Simulation summary

crystal, symmetry, system, expt., theory, cell volume per atom [Å³/atom]
orthorhombic MgZn3S2Te2, #25, -, -, DFT (PBEsol), 24.2
orthorhombic Mg3MoN4, #59, -, -, r2SCAN meta-GGA, 10.1
Sc2Te2Se, Cc, -, -, DFT (PBEsol), 27.2
cubic Zr2MoCu, #225, -, -, r2SCAN+rVV10+SOC, 17.8
trigonal Pt2Nb11N10, #156, -, -, r2SCAN meta-GGA, 11.8
Mg2Ge0.743Si0.257, #225, random alloy, -, r2SCAN meta-GGA, 21.4
AlV6N7, R-3m, -, -, r2SCAN meta-GGA, 8.5
triclinic silica, #1, -, volume 14.74 Å³/atom (diffraction), vdW-DF-cx, 16.8
trigonal Hf3ZrN2Te2, #156, -, -, MS-B86bl, 17.0
tetragonal ordered Hg0.5Cd0.5I2, #82, -, -, DFT-LDA, 37.2
tetragonal La2MgCu4Al3, #115, -, -, r2SCAN meta-GGA, 19.3
rhombohedral Hg2Pb3SSe4, #160, -, -, r2SCAN meta-GGA, 34.1
CrB-type NbB, Cmcm, -, volume 11.39 Å³/atom (diffraction), r2SCAN meta-GGA, 11.4
SrB4O7, Pmn21, -, volume 8.37 Å³/atom (diffraction), "PET-OMATPES (a learned potential that was trained on r2SCAN), at its own relaxed structure and not DFT's", 8.4
monoclinic MnHfO4, #13, -, -, r2SCAN+U, 10.2
orthorhombic Zr3Ni4Si3Ge, #44, "(001) biaxial strain, ε = -2%", -, DFT (PBEsol), 13.8
orthorhombic BaSrNp2O6, #65, -, -, r2SCAN meta-GGA, 16.6
monoclinic Sr2MgPb3, #8, -, -, HSE06 hybrid DFT, 32.7
tetragonal Lu2MoO6, #121, -, -, r2SCAN meta-GGA, 13.5
rhombohedral Cu2Au4GaSb, #166, -, -, r2SCAN meta-GGA, 17.2
rhombohedral MgPSe3, #148, -, volume 23.91 Å³/atom (diffraction), DFT-LDA, 22.4
PaMoO5, C2/c, -, -, HSE06 hybrid DFT, 13.8
cubic La3AlO, #221, -, -, optB88-vdW, 26.1
hexagonal ZrPdPb, #194, -, -, r2SCANh, 20.0